Within r2SCAN+rVV10, InOCl (space group Pmmn, No. 59) is found to have a mean phonon frequency (In) of 165 cm-1, a mean phonon frequency (O) of 435 cm-1 and a mean phonon frequency (Cl) of 177 cm-1.

Within r2SCAN+rVV10, the CaMg$_2$Sb$_2$(0001)/Cs$_2$PtC$_2$(11$\bar{2}$0) interface is found to have a work of separation of 0.683 J/m², a shortest distance across of 2.27 Å and an interface dipole of 1.59 eV.

the rubidium potassium gallium fluoride RbKGa$_2$F$_8$ (space group I$\bar{4}$, No. 82) was studied in DFT-r2SCAN, where its electrons per atom (filled shells, Ga 4p) equals 0.6, its band centre from the valence band top (filled shells, Ga 4p) equals -1.92 eV, its electrons per atom (filled shells, F 2p) equals 5.7 and its band centre from the valence band top (filled shells, F 2p) equals -0.86 eV.

Within r2SCAN+rVV10, Co2TaGa (space group Fm-3m) is found to have a volume of 12.8 Å³/atom. Experimentally, it has a volume of 12.99 Å³/atom (diffraction).

Within r2SCAN+rVV10, the cubic HfO$_2$(111)/hexagonal GaN(10$\bar{1}$0) interface is found to have a work of separation of 1.75 J/m², a shortest distance across of 1.92 Å and an interface dipole of -0.0834 eV.

Within DFT-r2SCAN, the barium platinum indium oxide Ba$_2$PtInO$_6$ (space group Fm$\bar{3}$m, No. 225) is found to have an interband ε2 (0.5 eV) of 2.2, an interband ε2 (0.75 eV) of 0.41, an interband ε2 (1 eV) of 0.36, an interband ε2 (1.25 eV) of 0.57, an interband ε2 (1.5 eV) of 1.1 and an interband ε2 (2 eV) of 2.0.

Within PBEsol+D3, Cs$_2$GeCl$_5$Br (space group I4mm, No. 107) is found to have a lowest optical phonon at the zone centre (negative if imaginary) of 56.34 cm⁻¹.

Within DFT-r2SCAN, RbAu5 (space group P6/mmm) is found to have a states at Fermi level with spin-orbit coupling of 0.23 per eV per atom.

A S dopant on a F site (SF) in perovskite KMgF$_3$ was studied in r2SCAN with HSE06 band edges (remark: further charges may be stable), where its transition level above valence band (0/-1) equals 5.33 eV and its transition level below conduction band (0/-1) equals 4.28 eV.

Within r2SCAN shifted to the HSE06 gap with spin–orbit coupling, the Cs-Pt compound Cs$_2$Pt (space group P6$_3$/mmc, No. 194) is found to have a refractive index at 589 nm (across c) of 3.50 and a refractive index at 589 nm (along c) of 3.75.

Within DFT-r2SCAN, the Sr-Mg-Ni-Zn compound SrMgNiZn$_2$ (space group Imm2, No. 44) is found to have a states at the Fermi level of 0.53 per eV per atom.

K$_5$AuO$_2$S (space group P4/mmm, No. 123) was studied in mBJ (remark: doubtful), where its hole mass (harmonic mean over directions) equals 3.663 m_e.

C$_{15}$H$_{11}$ClO (space group P$\bar{1}$, No. 2) was studied in r2SCAN+rVV10, where its distance to the next valence band equals 0.10 eV.

Na2Mo3Te3O16 (space group C2) was studied in DFT-r2SCAN, where its electron mass (at 16° from the normal to the bc plane) equals 14 m_e, its electron mass (at 16° from c) equals 18 m_e and its electron mass (along b) equals 43 m_e.

Er$_3$Si$_5$ deposited on InGaP$_2$(110) was studied in DFT-r2SCAN, where its interface energy equals -0.19 J/m².

the iridium sulfide IrS$_2$ (space group Pnma, No. 62) was studied in DFT-r2SCAN, where its calculated band gap equals 0.63 eV. When it is measured, the band gap is 0.9 eV (powder, 300 K, optical absorption).

Within DFT-r2SCAN, the Mn-Ni compound MnNi$_4$ (space group Immm, No. 71) is found to have an elastic constant (C44) of 134 GPa, an elastic constant (C55) of 67.1 GPa and an elastic constant (C66) of 141 GPa.

Within DFT-r2SCAN, a Sr dopant on a Zr site complexed with a Ge dopant on a Zr site (SrZr–GeZr) in monoclinic ZrO$_2$ is found to have a lowest energy found relative to the nearest pair (charge -2, 4.56 Å apart) of 0.67 eV.

A neutral N vacancy in Zr2N2O (space group I4/mmm) (25-atom cell) was studied in DFT-r2SCAN, where its mean outward shift of the defect site's first shell of neighbours equals 0.075 Å and its largest shift of a host atom equals 0.077 Å.

Y$_2$CoIrB$_2$N$_2$ (space group P$\bar{4}$m2, No. 115) was studied in DFT-r2SCAN, where its site moments (Co) equals 0.28 μB.

the cadmium platinum oxide CdPt$_3$O$_6$ (space group Cmmm, No. 65) was studied in DFT-r2SCAN, where its electronic permittivity equals 11.3, its ionic permittivity equals 3.64, its refractive index equals 3.36, its birefringence equals 0.735, its reflectance below the gap equals 0.293 and its electronic polarisability equals 21.7 Å³ per formula unit.

Within r2SCAN+rVV10, Pt2RhO6 (space group C2/m) is found to have a mean Bader charge (Pt) of 1.63 e, a mean Bader charge (Rh) of 1.59 e and a mean Bader charge (O) of -0.81 e.

Within DFT-r2SCAN, the Sc-Ti-In compound ScTi$_2$In$_4$ (space group I4/mmm, No. 139) is found to have a volume of 21.2 Å³/atom.

Within HSE06 with spin–orbit coupling, holes in cubic BaZrO3 (space group Pm-3m) is found to have a Seebeck coefficient at 900 K (doping 1e+18 per cm³) of 852 μV/K, a Seebeck coefficient at 900 K (doping 1e+19 per cm³) of 654 μV/K, a Seebeck coefficient at 900 K (doping 1e+20 per cm³) of 456 μV/K and a Seebeck coefficient at 900 K (doping 1e+21 per cm³) of 259 μV/K.